First-principles data

K2Mn2(SO4)3 (P213, No. 198) was studied in r²SCAN+U, where its hull distance equals 0.0 meV atom⁻¹ and its density equals 3.03 g/cm3. Experimentally, K2Mn2(SO4)3 (P213) has a density of 3.02 g/cm³ (manganolangbeinite, specific gravity).
chromium tantalate (CrTaO4) (P2/m, No. 10) was studied in r²SCAN+U (remark: the magnetic order is undecided), where its total magnetic moment per atom equals 0.30 Bohr magnetons per atom.
Sc2AsO (R-3m, No. 166) was studied in r²SCAN+D3(BJ), where its electronic DOS in a window of about ±0.4 eV centered on the Fermi energy equals 0.367 states/eV per atom.
Within r²SCAN+U, barium manganese tantalate (Ba3MnTa2O9) (P-3m1, No. 164) (T = 300 K) is found to have a lattice heat conductivity of 4.3 W m⁻¹ K⁻¹, an isotope-pure lattice thermal conductivity (LTC) of 4.3 W m⁻¹ K⁻¹, a κ_lat (grain size 100 nm) of 3.4 W m⁻¹ K⁻¹, a lattice thermal diffusivity of 1.8 mm²/s, a constant-volume heat capacity of 2.43 MJ/(m³ K) and a heat-capacity-weighted anharmonic linewidth (% of frequency) of 2.1.
Within r²SCAN+rVV10, Fr2Pa2S5 (Cmce) is found to have a hull distance of 0.0 meV atom⁻¹, a density of 7.03 g/cm3 and a SOC-corrected formation energy of -1.822 eV per atom.
CrNi2B4 (Immm) was studied in DFT-r2SCAN, where its n(Cr 3d) per atom summed over filled states equals 5.0, its DOS-weighted average of E − EF over occupied Cr 3d states equals -3.10 eV, its n(Ni 3d) per atom summed over filled states equals 8.7, its DOS-weighted average of E − EF over occupied Ni 3d states equals -3.00 eV, its n(B 2p) per atom summed over filled states equals 2.7 and its DOS-weighted average of E − EF over occupied B 2p states equals -6.06 eV.
ramsdellite-type titanium dioxide (+1.5% [010] uniaxial strain) was studied in DFT-HSE06, where its unit-cell parameter a equals 9.405 angstrom, its cell parameter along the b axis equals 2.998 angstrom, its c-axis length equals 4.873 angstrom, its density equals 3.860 g/cm3, its nearest-neighbor distance averaged over all atoms equals 1.886 angstrom and its shortest Ti–X distance (X in the first shell) equals 1.874 angstrom. Measurements on TiO2 (Pnma) find a = 9.459, b = 2.958, c = 4.902 Å (diffraction, on the paper's own axes). Measurements on unstrained TiO2 (TiO2-R (ramsdellite), Pnma) find a density of 3.87 g/cm³.
Zr2Ni2AlBi (I-42d, No. 122) was studied in DFT-r2SCAN, where its average vibrational frequency of the zirconium atoms equals 173 1/cm, its average vibrational frequency of the nickel atoms equals 195 1/cm, its average vibrational frequency of the aluminum atoms equals 277 1/cm and its average vibrational frequency of the bismuth atoms equals 112 1/cm.
Li4AgCrCl8 (Cmmm, No. 65) was studied in r²SCAN+U shifted to the HSE06 gap, where its direct optical absorption onset E_onset at 1 μm⁻¹ equals 3.03 eV, its calculated E_onset − Eg equals 0.08 eV, its direct optical absorption onset E_onset at 10 μm⁻¹ equals 3.21 eV, its α_dir(589 nm) equals 0.00 per μm and its ideal PCE at 0.5 μm absorber thickness (direct transitions only) equals 3.2 %.
Holes in Al2Se5 (C2/m) was studied in r²SCAN+SOC, where its max. power factor/τ (Seebeck magnitude ≥ 100 μV/K, T = 300 K) equals 6.9 ×10¹⁰ W/(m K² s).
Within DFT-r2SCAN, ZnTi4N3 (P63/mmc, No. 194) is found to have a C11 of 409 GPa, a C12 of 106 GPa, a C13 of 115 GPa, a C33 of 324 GPa and a C44 of 106 GPa.
Within r²SCAN+rVV10, C13H11ClN2OPt (P-1, No. 2) is found to have an EFG tensor eigenvalue Vzz for O of 13.0 ×10²¹ V/m², a quadrupole asymmetry parameter for oxygen of 0.24, an O NQCC (absolute value) of 8.06 MHz, a highest-frequency O NQR line of 2.39 MHz, an EFG tensor eigenvalue Vzz for Cl of 17.3 ×10²¹ V/m² and a quadrupole asymmetry parameter for chlorine of 0.24.
Li2Zn3GeP4 (I-42m, No. 121) was studied in DFT-r2SCAN, where its average volume per atom equals 17.4 Å³ per atom.
Within DFT-r2SCAN, Na6HfO5 (I4mm, No. 107) is found to have a band gap Eg neglecting spin-orbit coupling (r2SCAN) of 3.13 eV.
Within r²SCAN+rVV10 shifted to the HSE06 gap, C2H7N3S (P21/c, No. 14) is found to have a direct optical absorption onset E_onset at 1 μm⁻¹ of 5.00 eV, a calculated E_onset − Eg of 0.03 eV, a direct optical absorption onset E_onset at 10 μm⁻¹ of 5.22 eV, an α_dir(589 nm) of 0.00 per μm and an ideal PCE at 0.5 μm absorber thickness (direct transitions only) of 0.0 %.
Within r²SCAN+SOC, electrons in TaSiAs (P4/nmm, No. 129) (remark: The undoped crystal's own electrons and holes change the coefficient by 10 μV/K or more up to 10²¹ per cm³ at 300 K, up to 10²¹ at 600 K and up to 10²¹ at 900 K, and the second set's often at heavier doping and lower temperature too. Those values, of which some even have their sign reversed, hang on the overlap, and on giving electrons and holes the same relaxation time. r2SCAN can close a real gap. HSE06 gives these bands no gap) is found to have a largest ratio of power factor to scattering time at room temperature of 5.5 ×10¹⁰ W/(m K² s), a largest ratio of power factor to scattering time at 600 K of 3.7 ×10¹⁰ W/(m K² s) and a largest ratio of power factor to scattering time at 900 K of 2.0 ×10¹⁰ W/(m K² s).
sulfur dioxide (SO2) (Aea2, No. 41) was studied in evGW0@r²SCAN, where its calculated energy band gap equals 6.77 eV.
TeOS (P21/m) was studied in HSE06+D3, where its average volume per atom equals 19.5 Å³ per atom.
Y2PdSi3 (Imm2) was studied in DFT-r2SCAN, where its mean interband ε″ (800–2500 nm) equals 25.
Within r²SCAN+rVV10 with HSE06 band edges, 1L-Mo0.5W0.5S2/1L-GeI2 (remark: this method failed a lab check: barrier for holes) is found to have a valence band lineup (GeI2 measured from Mo0.5W0.5S2) of -0.203 eV.
amorphous Al2Hf2O7 on SiGe was studied in r²SCAN with hybrid band edges (remark: a learned potential made the glass; this method failed its lab check), where its electron tunneling barrier equals 2.212 eV and its hole tunneling barrier equals 3.549 eV.
Within DFT-HSE06, ordered CdSn0.5Si0.5P2 (I-4, No. 82) is found to have a calculated energy band gap of 1.96 eV.
Within r²SCAN+rVV10, CCPS (CuCrP2S6) (P21/c, No. 14) is found to have an average volume per atom of 19.7 Å³ per atom. When CuCrP2S6 (Pc) is measured, the volume is 19.53 Å³/atom (diffraction).
Within DFT-PBEsol, ScMnPb (P4/nmm, No. 129) is found to have a lowest optical-branch frequency at the BZ center (negative for an imaginary mode) of 56.32 1/cm.
Within r²SCAN+D3(BJ), Sr2CuZn (R3m, No. 160) is found to have an elastic stiffness constant C13 of 12.64 GPa, an elastic stiffness constant C33 of 31.01 GPa, an elastic stiffness constant C44 of 6.66 GPa, a Poisson's ratio (Voigt–Reuss–Hill average) of 0.329, a vL (polycrystal) of 3.053 km/s and a transverse acoustic velocity vT in polycrystalline form of 1.542 km/s.
Zn19Sn12.7Si7.9O60.3 glass was studied in r²SCAN+rVV10 (remark: a learned potential made the glass), where its density equals 5.347 g/cm3, its E equals 104.235 GPa, its mean cation coordination number equals 4.762, its bond length averaged over all bonds equals 1.962 angstrom and its formation energy equals -1.967 eV per atom.
Within r²SCAN+rVV10, Sn3S (Pmm2, No. 25) (remark: has imaginary modes) is found to have a phonon ω_min (imaginary modes negative) of -91 1/cm and a largest phonon frequency in the Brillouin zone of 233 1/cm.
Within DFT-r2SCAN, ZnNbF6 (P312, No. 149) is found to have an electron DOS effective mass of 17 m0, a Nc at room temperature of 1.8e+21 cm^-3, a gap to the next-higher conduction band in the same spin channel of 0.01 eV, a hole mass of 29 m0, a density-of-states mass md* for holes of 14 m0 and an effective valence band density of states (300 K) of 1.3e+21 cm^-3.
the BaGa4(101) surface (I4/mmm, No. 139) (top layer half a layer of Ba, then Ga) was studied in DFT-r2SCAN, where its surface energy per unit area equals 0.82 J/m^2.
Within r²SCAN+rVV10, CdClF (R-3m, No. 166) is found to have an EFG tensor eigenvalue Vzz for F of -0.056 ×10²¹ V/m² and a quadrupole asymmetry parameter for fluorine of 0.00.
Within r²SCAN+U shifted to the HSE06 gap, lithium nickel fluorosulfate (LiNi(SO4)F) (P-1, No. 2) is found to have a direct optical absorption onset E_onset at 1 μm⁻¹ of 5.93 eV, a calculated E_onset − Eg of 0.07 eV, a direct optical absorption onset E_onset at 10 μm⁻¹ of 6.32 eV, an α_dir(589 nm) of 0.00 per μm and an ideal PCE at 0.5 μm absorber thickness (direct transitions only) of 0.0 %.
SrSe3 (Aea2) was studied in r²SCAN+rVV10, where its valence-band separation Ev1 − Ev2 equals 0.91 eV.